Calculated properties

Formula, Space group, System, Theory, Remark, Result, experiment
BaCaAu₂Bi₂, #164, -, PET-MAD-S 1.6 (machine-learned potential), -, Hill shear modulus 23.28 GPa; E_Hill 59.90 GPa; stiffness matrix element C11 104.2 GPa; stiffness matrix element C12 49.95 GPa; stiffness matrix element C13 24.92 GPa; stiffness matrix element C33 51.59 GPa, -
C₇H₁₃ClN₂O₅, #14, -, rVV10, -, cell parameter a 6.463 Å; b-axis length 19.45 Å; lattice parameter c 9.871 Å; mass density 1.587 g/cm^3; average nearest-neighbor distance 1.196 Å; conventional unit cell angle β 125.7 deg, "a = 6.673 Å (single crystal, 293 K, single-crystal X-ray diffraction, on the paper's own axes)"
TlAgMgHgS₄, #82, -, r2SCANh, -, calculated VBM–CBM gap 1.13 eV, -
La₂Pt₄CuSi₃, #21, "As-on-Si substitution (AsSi) (5-fold site), 1 in 9", rev-vdW-DF2, doubtful: it includes the strain energy of another functional's geometry, energy of substitution 0.47 eV, -
TlMnFe₂Br₈, #8, -, HSE, -, calculated VBM–CBM gap 1.64 eV, -
Pt3In on InGaAs2(001), -, -, r2SCAN with HSE06 band edges, this method failed its lab check, barrier height ΦBn 0.10 eV; barrier height ΦBp 0.42 eV, -
Cd2TeS, R3m, -, r2SCAN+SOC, "The undoped crystal's own electrons and holes change the coefficient by 10 μV/K or more up to 10¹⁹ per cm³ at 600 K and up to 10¹⁹ at 900 K, and the second set's often at heavier doping and lower temperature too. Those values, of which some even have their sign reversed, hang on the gap, and on giving electrons and holes the same relaxation time. r2SCAN usually makes a gap too narrow. HSE06 gives these bands a gap of 0.59 eV", thermoelectric power of the undoped crystal parallel to the a axis at 300 K -56 uV/K; thermoelectric power of the undoped crystal parallel to the a axis at 600 K -30 uV/K; thermoelectric power of the undoped crystal parallel to the a axis at 900 K -23 uV/K; thermoelectric power of the undoped crystal parallel to the c axis at 300 K -449 uV/K; thermoelectric power of the undoped crystal parallel to the c axis at 600 K -294 uV/K; thermoelectric power of the undoped crystal parallel to the c axis at 900 K -247 uV/K, -
Ti₂Ni₂Rh, #127, -, r²SCAN, -, "3d orbital population per Ti atom (occupied states) 2.9; titanium 3d band centre (filled states only, Fermi level at zero) -2.24 eV; 3d orbital population per Ni atom (occupied states) 8.8; nickel 3d band centre (filled states only, Fermi level at zero) -2.47 eV; 4d orbital population per Rh atom (occupied states) 8.4; rhodium 4d band centre (filled states only, Fermi level at zero) -2.41 eV", -